First-principles data

r²SCAN predicts that Sr2PtTiO6 (P21/c) (at 300 K) has a frequency at which the normalised accumulated lattice thermal conductivity for 100 nm crystallites reaches 50% of 86 cm⁻¹ and a frequency at which the normalised accumulated lattice thermal conductivity for 100 nm crystallites reaches 90% of 281 cm⁻¹.
r²SCAN predicts that Zn7Al3 (C2/m) has a Zn 3d projected DOS at the Fermi level (states/eV per Zn atom) of 0.011 and an Al 3p projected DOS at the Fermi level (states/eV per Al atom) of 0.32.
r2SCAN+rVV10 gives Fr3K(TeO3)2 (P-3m1) a K-site V_zz of -0.76 ×10²¹ V/m², a K-site field-gradient asymmetry parameter of 0.00, a modulus of the potassium nuclear quadrupole coupling e²Qq/h of 1.11 MHz, a highest nuclear quadrupole resonance frequency of potassium of 0.553 MHz, a Te-site V_zz of -36.9 ×10²¹ V/m² and a Te-site field-gradient asymmetry parameter of 0.00.
r²SCAN predicts that cubic Ni7Ga (Fm-3m, no. 225) has a Ni 3d projected DOS at the Fermi level (states/eV per Ni atom) of 1.08, a Ga 4s projected DOS at the Fermi level (states/eV per Ga atom) of 0.12 and a Ga 4p projected DOS at the Fermi level (states/eV per Ga atom) of 0.16.
r²SCAN predicts that monoclinic Y4O5 (C2/m, no. 12) has a theoretical E_gap of 1.28 eV.
r²SCAN predicts that tetragonal Zr5Ga2Sn (I4/mcm, no. 140) has a magnon energy bandwidth of 599 meV.
r²SCAN predicts that tetragonal Na5CuO2Te (P4/mmm, no. 123) has a theoretical maximum gap around the Fermi energy of 1.886 eV and a theoretical E_LUMO − E_HOMO of 1.886 eV.
HSE06+D3 gives monoclinic N (C2/m, no. 12) a distance from N to its farthest first-shell neighbor of 1.102 Å.
r²SCAN gives Mn2CoIn (Imm2) a ΔE_f of -0.05 eV per atom.
r²SCAN predicts that tetragonal OsGa3 (P42/mnm, no. 136) (600 K) has a frequency at which the normalised accumulated lattice thermal conductivity for 100 nm crystallites reaches 50% of 61 cm⁻¹ and a frequency at which the normalised accumulated lattice thermal conductivity for 100 nm crystallites reaches 90% of 132 cm⁻¹.
PBEsol+DMFT gives orthorhombic NbW2Mo3 (Cmmm, no. 65) a maximum long-time d-shell magnetic moment in the paramagnetic phase of 0.034 μ_B and a largest instantaneous d-shell moment m_inst of 1.744 μ_B.
PBEsol predicts that orthorhombic RbC8 (Fddd, no. 70) has a cell volume per atom of 13.2 Å3/atom.
r2SCAN+SOC predicts that VNiSb (F-43m) (at 2.5 GPa) has a net magnetization of 0.67 μB/atom.
r²SCAN predicts that trigonal AgZnAl (P3m1, no. 156) has a ΔE_f of 0.00 eV per atom.
Boltzmann equation in r2SCAN gives orthorhombic CuTaS3 (Pnma, no. 62) a fraction of the phonon thermal conductivity carried by interband tunneling at 300 K (r2SCAN BTE) of 1.28 %, a ratio of maximum to minimum directional lattice thermal conductivity at 300 K from the Boltzmann transport equation with the r2SCAN functional of 3.95, a minimum over directions of the lattice thermal conductivity κ_l at 300 K from r2SCAN Boltzmann transport of 3.82 W/m-K, a mean fractional phonon linewidth at T = 300 K from r²SCAN Boltzmann transport calculations of 1.79 % and a lattice thermal conductivity (κ_xx + κ_yy + κ_zz)/3 at 300 K in r2SCAN of 7.62 W/m-K.
r2SCAN+U gives trigonal MnPtTeO6 (P-31c, no. 163) (300 K) a median group velocity v_g of the heat carriers in the most thermally resistive direction of 1.8 km/s and a median relaxation time of heat-carrying phonons along the lowest-κ direction of 22 ps.
HSE06+D3 predicts that triclinic C6H12N2O4 (P-1, no. 2) has a cell length a of 4.999 Å, a b-axis length of 5.597 Å, a c-axis lattice parameter of 7.255 Å, a mass per unit volume of 1.510 g/cm^3 and a mean nearest-neighbour distance of 1.115 Å. Experimentally, it has a = 5.068, b = 5.592, c = 7.247 Å (single crystal, 120 K, single-crystal X-ray diffraction, on the paper's own axes).
r²SCAN predicts that orthorhombic Ca2Al3O5(OH)3 (Cmce, no. 64) has an electron mass parallel to the b-axis of 0.44 m_0, an electron effective mass m_e* along the c direction of 0.44 m_0 and an electron effective mass m_e* along the a direction of 0.46 m_0.
r²SCAN gives rhombohedral ScAlO3 (R-3c, no. 167) a ΔE_f of -3.48 eV per atom.
HSE06 predicts that Pb8SSe3Te4 (R-3m) has a theoretical maximum gap around the Fermi energy of 0.947 eV and a theoretical E_LUMO − E_HOMO of 0.947 eV.
r²SCAN gives Ca on Hf's site next to Mg on Hf's site in monoclinic HfO2 (P21/c) (remark: the host may rearrange around Ca_Hf–Mg_Hf(-2)) a binding energy E_b (energy cost of separating the pair) for (Ca(Hf)-Mg(Hf))^{2-} formed from Ca(Hf)^{2-} + Mg(Hf)^{0} of 0.80 eV.
r²SCAN gives hexagonal HfRh6Ge3P (P-6m2, no. 187) a cell volume per atom of 14.7 Å3/atom.
r2SCAN with HSE06 band edges gives S on Ga's site in Ga2SiS (I-42d) (in the growth that favours it most) (remark: further charges may be stable) a defect formation energy of the 0 charge state for E_F at the valence band edge of 2.48 eV and a defect formation energy of the -1 charge state for E_F at the valence band edge of 3.05 eV.
r2SCAN and r2SCAN+rVV10 predicts that monoclinic BiSbF8 (P21/m, no. 11) has an ion-clamped dielectric constant of 2.50, an ionic dielectric constant of 7.86, a refractive index of 1.58, a Δn of 0.077, an electronic zero-frequency reflectivity R(0) of 0.051 and an α_e of 11.4 Å³ per formula unit.
r²SCAN predicts that LaMn4P12 (Im-3) has an ω_p of 1.45 eV, a root mean square (RMS) electron velocity on the Fermi surface of 2.26 ×10⁵ m/s, an interconnect figure of merit ρλ of 58.5 ×10⁻¹⁶ Ω m² and a transport spin polarisation of -83 %.
HSE06 predicts that the (100) surface of Sr2MgSb2 (Cmc21) (9.5 Å film) has a theoretical E_gap of 1.07 eV.
HSE06 + spin-orbit coupling predicts that conduction electrons in orthorhombic K2AgBi (Cmcm, no. 63) has a peak τ-scaled power factor σS²/τ at 300 K of 3.4 ×10¹⁰ W/(m K² s), a peak τ-scaled power factor σS²/τ at 600 K of 19 ×10¹⁰ W/(m K² s) and a peak τ-scaled power factor σS²/τ at 900 K of 44 ×10¹⁰ W/(m K² s).
r²SCAN gives trigonal Tl3Hg2ZnF9 (P-3m1, no. 164) a ΔE_f of -1.93 eV per atom.
r2SCAN+rVV10 shifted to the HSE06 gap gives KMnAs (P4/nmm) a theoretical absorption onset relative to the band gap of 0.06 eV, a direct absorption edge (α = 10 μm⁻¹) of 2.49 eV, an α_direct at λ = 589 nm of 3.7 per μm and a photovoltaic efficiency limit of a 0.5 μm film from direct optical transitions of 23.5 %.
r2SCAN+rVV10 predicts that C10H12Ag2N2O6S8 (P21/c) has a ΔE_hull of 465 meV per atom, a crystal binding energy relative to isolated atoms of 4.12 eV per atom and a mass per unit volume of 2.43 g/cm^3.
PBEsol gives the (11-20) surface of SrPtAg4 (P-6m2) an E_surf of 1.04 J/m2.
r2SCAN + spin-orbit coupling gives tetragonal Zr3SiO8 (I-42m, no. 121) a r2SCAN band gap with spin-orbit coupling of 4.53 eV.